Calculated properties

CaFe$_2$Sb$_2$(PO$_4$)$_6$ (#148)
functional: HSE06
calculated band-gap energy: 4.43 eV

CdGa$_2$GeAs$_4$ (#121)
functional: r2SCAN+rVV10
calculated band-gap energy: 0.52 eV

Cu$_2$HgSnS$_4$ (#5)
functional: PBEsol
calculated band-gap energy: 0.00 eV
experiment: Cu2HgSnS4 (I-42m): band gap 0.9 eV (powder, diffuse reflectance)

(H3O)Cl·H2O (P21/c)
functional: HSE06
calculated band-gap energy: 6.75 eV

La$_5$Bi$_4$Se (#71)
functional: r2SCAN+rVV10
calculated band-gap energy: 0.00 eV

VOF$_3$ (#14)
functional: HSE06+D3(BJ)
calculated band-gap energy: 5.43 eV

C$_{12}$H$_{10}$Cl$_2$HgN$_2$ (#2)
functional: HSE06
calculated band-gap energy: 2.91 eV

BaIn$_3$Al (#107)
functional: r²SCAN
calculated band-gap energy: 0.00 eV

La$_5$AgAl$_2$ (#140)
functional: r²SCAN
calculated band-gap energy: 0.00 eV

Tl$_2$AgICl$_6$ (#12)
functional: HSE06
calculated band-gap energy: 1.62 eV

CsNaFe2I8 (P-3)
functional: HSE06
calculated band-gap energy: 2.34 eV

CdSnSSe (#166), at the lattice parameters of PbSnSSe
functional: HSE03
calculated band-gap energy: 0.78 eV

1T-SnS$_2$, structure relaxed with r2SCAN+rVV10
functional: HSE06, changed by as much as spin-orbit coupling changes the semilocal one
calculated band-gap energy: 2.32 eV
experiment: band gap 2.14 eV (300 K, optical absorption)

C3H6ClN3 (P21/c)
functional: HSE06
calculated band-gap energy: 5.78 eV

Ba2AlTaO6 (Fm-3m), at 4 GPa
functional: DSH
calculated band-gap energy: 6.42 eV

MgAg$_2$SiS$_4$ (#42)
functional: B1WC
calculated band-gap energy: 2.57 eV

(11$\bar{2}$0) CaAg$_2$Se$_2$ surface (#164), 6.4 Å thick
functional: HSE06
calculated band-gap energy: 1.82 eV

Lu$_4$Ti$_2$MgZnN$_2$ (#139), at the lattice parameters of Sc$_4$Ti$_2$MgZnN$_2$
functional: PBEsol
calculated band-gap energy: 0.00 eV

geigerite (Mn$_5$(HAsO$_4$)$_2$(AsO$_4$)$_2$·10H$_2$O)
functional: HSE06
calculated band-gap energy: 3.76 eV

BiSn$_3$S$_6$ (#11)
functional: HSE06
calculated band-gap energy: 0.00 eV

CsLiNbCl6 (P-31c)
functional: HSE06
calculated band-gap energy: 1.69 eV

ZrTi$_2$C$_2$ (#166)
functional: r²SCAN
calculated band-gap energy: 0.00 eV

UBr₂Cl (Cmcm, #63)
functional: HSE06
calculated band-gap energy: 1.82 eV

GdPdP (#194)
functional: HSE06
calculated band-gap energy: 0.00 eV

Cu$_2$Ti$_5$S$_{10}$ (#2)
functional: HSE06
calculated band-gap energy: 0.00 eV

Sr$_3$Al$_2$ZrO$_9$ (#164)
functional: HSE06
calculated band-gap energy: 0.00 eV

Ga$_2$S$_2$Te (#109)
functional: DSH
calculated band-gap energy: 3.49 eV

Cr$_3$CoNiGeC (#216)
functional: r²SCAN
calculated band-gap energy: 0.00 eV

CrB-type YCo
functional: r2SCAN+rVV10
calculated band-gap energy: 0.00 eV

C$_{12}$H$_9$ClN$_2$O (#2)
functional: HSE06
calculated band-gap energy: 3.55 eV

Cu$_2$GaBS$_4$ (#82)
functional: TASK
calculated band-gap energy: 2.54 eV

TaS$_2$ (#166)
functional: r2SCAN+rVV10
calculated band-gap energy: 0.00 eV